## KSbS2 (P21/c)
r2SCAN+rVV10 results
calculated band gap: 2.07 eV
measured: KSbS2 (C2/c): band gap 1.67 eV (polycrystal, 300 K, database entry flagged as not calculated)

## CsRb2ZrCl8 (P2/m)
r2SCAN+rVV10 results
mean Bader basin volume (Cs): 39.6 Å³
mean Bader basin volume (Rb): 25.5 Å³
mean Bader basin volume (Zr): 11.6 Å³
mean Bader basin volume (Cl): 31.6 Å³